Calculated properties

TlSc8Se3S9 (Pm, monoclinic) was studied in r²SCAN, where its average volume per atom equals 22.9 Å^3/atom.
Within r²SCAN, the (111) surface of thortveitite (Sc2Si2O7) (C2/m) is found to have an E_surf of 1.25 J/m².
Ga3AlSb4 (P-43m) was studied in PBEsol, where its average volume per atom equals 28.7 Å^3/atom.
Within LDA, NbMoS3Se (P3m1, trigonal) is found to have a near-Fermi-level density of states (DOS, window half-width ≈ 0.2 eV) of 0.511 states/eV per atom.
Within PBEsol+DMFT, SnVPtS6 (Cm, monoclinic) is found to have a maximum long-time d-shell magnetic moment in the paramagnetic phase of 1.001 μ_B, a highest instantaneous on-site magnetic moment of the d electrons of 1.908 μ_B and a ratio of the quasiparticle effective mass to the band mass of 2.274.
Within r2SCAN+D3, YAuGe (P6_3mc, hexagonal) is found to have a longitudinal acoustic velocity (v_L) of 4.28 km s⁻¹, a shear wave velocity of 2.35 km s⁻¹ and a Θ_D of 283 K. When it is measured, the Debye temperature is 289 K (calorimetric, T^3 term of the low-temperature specific heat).
Ta3Ag (Cmmm, orthorhombic) (at 8 GPa) was studied in TPSS, where its average volume per atom equals 17.0 Å^3/atom.
galenobismutite (PbBi2S4) was studied in r2SCAN+D4, where its incompressibility equals 28 GPa. In the lab, it shows a bulk modulus of 43.9 GPa (galenobismutite, single crystal, single-crystal X-ray diffraction).
Within rVV10, HfSn2S5Se (Cm, monoclinic) (-4.5% uniaxial strain along [001]) is found to have a softest optical mode frequency at q = 0 (negative if unstable) of 34.86 cm⁻¹.
HfTa2Fe9 (R-3m, rhombohedral) was studied in r²SCAN, where its Hf 5d projected DOS at the Fermi level (states/eV per Hf atom) equals 0.32, its Ta 5d projected DOS at the Fermi level (states/eV per Ta atom) equals 0.71 and its Fe 3d projected DOS at the Fermi level (states/eV per Fe atom) equals 0.41.
Ga on the Sn site in La4SnSb2 (I-42d, tetragonal) (1 in 4) was studied in r2SCAN+SOC (remark: doubtful: it includes the strain energy of another functional's geometry), where its substitution energy E_sub equals 0.81 eV.
TmAl2 (Fd-3m, cubic) was studied in r²SCAN, where its DOS at the Fermi level equals 0.61 per eV per atom.
Within r²SCAN, MgRhZn2 (I4/mmm) is found to have a DOS at the Fermi level of 0.35 per eV per atom.
Tl3Mg2SnF9 (P-3m1, trigonal) was studied in r²SCAN, where its average volume per atom equals 15.4 Å^3/atom.
Within r²SCAN, Mg5NiPd4 (P4/mmm, tetragonal) is found to have a bulk modulus of 103 GPa.
Within r2SCAN+rVV10, AgCdInSe3 (Cm, monoclinic) (remark: without LO-TO splitting) is found to have a highest Γ-point phonon frequency of 225 cm⁻¹.
Yb2RuH6 (Fm-3m, cubic) (at 300 K) was studied in r²SCAN, where its percentage ratio of third-order to harmonic forces under classical thermal sampling equals 19.
Within v2-sregTM, SbAs3Ag4Se8 (R-3m, rhombohedral) is found to have a near-Fermi-level density of states (DOS, window half-width ≈ 0.4 eV) of 0.143 states/eV per atom.
Y4MgAgAl2 (R-3m, rhombohedral) was studied in r²SCAN, where its C11 equals 122 GPa, its C12 equals 39.7 GPa, its C13 equals 26.8 GPa, its C33 equals 138 GPa, its C44 equals 33.5 GPa and its C14 equals -13.6 GPa.
Fr2Te3 (Cmc21) was studied in PBEsol, where its Θ_D (elastic) equals 107.4 K.
Within r²SCAN, Ti3MnRh2Ga3 (P-62m) is found to have a formation energy of -0.60 eV/atom.
Within r²SCAN, CoRh2Ga4 (R-3m, rhombohedral) is found to have a logarithmic derivative of the magnetic moment with respect to volume of 2.92 and a bulk modulus of 156 GPa.
Within r2SCAN + spin-orbit coupling, electron carriers in β-calcium nitride is found to have a Seebeck coefficient α for a doping density of 1e+18/cm³ at 600 K of -432 μV/K, a Seebeck coefficient α for a doping density of 1e+19/cm³ at 600 K of -240 μV/K and a Seebeck coefficient α for a doping density of 1e+20/cm³ at 600 K of -87 μV/K.
silver monoxide (P2_1/c, monoclinic) was studied in r²SCAN, where its average phonon frequency equals 272 cm⁻¹, its Debye temperature from the first moment of the phonon density of states equals 522 K, its max. phononic bandgap width equals 0 cm⁻¹, its zero-point energy equals 50.6 meV atom⁻¹ and its c_v at 298 K equals 0.336 kJ/(kg K).
Within HSE06, BaIn2(P2O7)2 (C2/c, monoclinic) is found to have a calculated E_gap of 6.19 eV.
V2Pd5Au (Pbam) was studied in r²SCAN, where its formation energy equals -0.27 eV/atom.
Within r²SCAN, the ordered Hf0.2Zr0.8N (310) surface (I4/m, tetragonal) (HfZr4N5 termination above HfZr4N5) is found to have a direction-averaged surface stress (tensile positive) of 4.1 N/m.
Within the study of a defect in DD-RSH-CAM (on r2SCAN's structures), Mg on the Bi site in Bi14O20(SO4) (Cm, monoclinic) is found to have a donor level below the CBM (DD-RSH-CAM) of 3.27 eV, a DD-RSH-CAM acceptor transition level of the defect relative to the valence band maximum of 1.40 eV and a depth of the deepest CTL from the closest band edge (DD-RSH-CAM functional) of 1.40 eV.
the SiGe (Ge content 43.75%)–SiGe (Ge content 6.25%) heterointerface, pseudomorphic on Si0.5625Ge0.4375(001) was studied in HSE06 + spin-orbit coupling, where its conduction band offset E_c(Si0.9375Ge0.0625) − E_c(Si0.5625Ge0.4375) equals -0.334 eV, its valence band offset E_v(Si0.5625Ge0.4375) − E_v(Si0.9375Ge0.0625) equals 0.204 eV, its calculated band gap of Si0.5625Ge0.4375 equals 0.981 eV and its calculated band gap of Si0.9375Ge0.0625 equals 0.852 eV.
Within PBEsol, Sc4NiPd2Zn (R-3m) is found to have an incompressibility of 112 GPa.
Within PBEsol, Nb5V3Au4 (P1, triclinic) (remark: doubtful: the cell and its end members may not have kept one structure) is found to have a formation energy referenced to the C2/m phases of V2Au and Nb2Au of 21.89 meV atom⁻¹.
Within r²SCAN, Nb6Mo5Rh (Immm) is found to have a Nb 4d electron count per atom (filled states) of 4.1, an occupied Nb 4d band center relative to the Fermi level of -2.36 eV, a Mo 4d electron count per atom (filled states) of 5.3, an occupied Mo 4d band center relative to the Fermi level of -2.14 eV, a Rh 4d electron count per atom (filled states) of 8.1 and an occupied Rh 4d band center relative to the Fermi level of -3.35 eV.